DFT results

1. Hg2Te (R3m): r2SCAN+rVV10 ρ_calc 9.16 g/cm³, decomposition energy ΔEd (compound minus competing phases) 53 meV/atom, E_coh 1.38 eV/atom, Fermi-level density of states 0.27 per eV per atom
2. Ta3In (P4/mmm), uniaxial ε_[001] = +2.4%, ε⊥ = 0: PBEsol DOS near EF (about ±0.2 eV) 0.544 states/eV per atom, ⟨vF⟩ 3.773 10⁵ m/s, direction-averaged ωp 3.798 eV, ħω_p,ab 4.276 eV, Drude ħω_p (c-axis component) 2.592 eV, orientation-averaged ρλ product 16.96 10⁻¹⁶ Ω m²
3. C4H10N2O2 (Pnma): r2SCAN+rVV10 zz component of the O electric-field-gradient tensor in its principal axis system -12.3 ×10²¹ V/m², ηQ(O) 0.61, O quadrupolar coupling magnitude 7.61 MHz, highest NQR transition frequency for O 2.15 MHz, zz component of the N electric-field-gradient tensor in its principal axis system -4.84 ×10²¹ V/m², ηQ(N) 0.70
4. BaSbI (Cmcm): r2SCAN+rVV10 Bader partial charge averaged over Ba sites 1.36 e, Bader partial charge averaged over Sb sites -0.60 e, Bader partial charge averaged over I sites -0.76 e
5. C26H36N2O4 (P-1): r2SCAN+rVV10 single-crystal elastic constant C11 38.4 GPa, single-crystal elastic constant C12 9.5 GPa, single-crystal elastic constant C13 3.5 GPa, single-crystal elastic constant C22 26.4 GPa, single-crystal elastic constant C23 12.2 GPa, single-crystal elastic constant C33 16.0 GPa
6. NH4V(HPO3)2 (Cmc21): r2SCAN+U+rVV10 Bader partial charge averaged over N sites -1.15 e, Bader partial charge averaged over H sites 0.14 e, Bader partial charge averaged over V sites 2.07 e, Bader partial charge averaged over P sites 3.67 e, Bader partial charge averaged over O sites -1.52 e
7. Rb2TiMoN4 (I-4): r²SCAN E_above_hull 0.0 meV/atom, E_coh 4.78 eV/atom, ρ_calc 4.16 g/cm³
8. MnOs2O8 (P-1): r2SCAN+rVV10 zz component of the Mn electric-field-gradient tensor in its principal axis system 1.33 ×10²¹ V/m², Mn quadrupolar coupling magnitude 10.6 MHz, highest NQR transition frequency for Mn 3.12 MHz
9. Ge5Si (P21): r²SCAN isotropic aggregate VP 5.203 km s⁻¹, polycrystalline transverse sound velocity 3.294 km s⁻¹, Debye temperature (elastic) 394.8 K
10. LiCrCl4 (Imma): r2SCAN+U root mean square displacement (RMSD) of Li along the crystallographic a axis at 298 K 0.163 Å, b-axis RMS displacement of Li at 298 K 0.163 Å, Li c-axis RMS displacement at 298 K 0.168 Å, root mean square displacement (RMSD) of Cr along the crystallographic a axis at 298 K 0.092 Å, b-axis RMS displacement of Cr at 298 K 0.117 Å, Cr c-axis RMS displacement at 298 K 0.115 Å
11. RbCu2(CN)3·H2O (P21/c): r2SCAN+rVV10 cell volume per atom 14.6 Å3/atom [experiment: volume = 15.65 Å³/atom (diffraction)]
12. Y3Pt4Al7 (C2/m), (001) surface: r²SCAN specific surface energy 1.42 J m-2
13. Sc2TeO6 (P42/mnm), Mn at the Sc position: r2SCAN with HSE06 band edges ZPL of the conduction-band-to-defect transition (initial charge state +1) 2.47 eV, relaxation energy for electron capture in charge state +1 0.96 eV, mean phonon energy ħω for electron capture at q = +1 70 meV, lower bound to the Huang-Rhys S factor for electron capture at a centre in charge state +1 13.6, classical barrier for nonradiative electron capture in the +1 charge state 0.59 eV, PL band maximum ħω_max for radiative capture of a CBM electron in charge state +1 1.51 eV
14. C18H14BrNO2S (P-1): r2SCAN+rVV10 S quadrupolar coupling magnitude 32.9 MHz, highest NQR transition frequency for S 17.0 MHz, zz component of the Br electric-field-gradient tensor in its principal axis system 73.3 ×10²¹ V/m², ηQ(Br) 0.16, Br quadrupolar coupling magnitude 547 MHz, highest NQR transition frequency for Br 275 MHz
15. Ti2AlGe3 (Amm2): isotropic Eliashberg theory in r2SCAN Tc (iso. Eliashberg, r2SCAN, incl. any SOC correction) 0.0 K
16. CuCd2GaSe4 (I-42m): r2SCAN with spin–orbit coupling (remark: The undoped crystal's own electrons and holes change the coefficient by 10 μV/K or more up to 10¹⁸ per cm³ at 600 K and up to 10¹⁹ at 900 K, and the second set's often at heavier doping and lower temperature too. Those values, of which some even have their sign reversed, hang on the gap, and on giving electrons and holes the same relaxation time. r2SCAN usually makes a gap too narrow. HSE06 gives these bands a gap of 1.29 eV) S (undoped, 300 K) -793 μV K⁻¹, S (undoped, 600 K) -387 μV K⁻¹, S (undoped, 900 K) -256 μV K⁻¹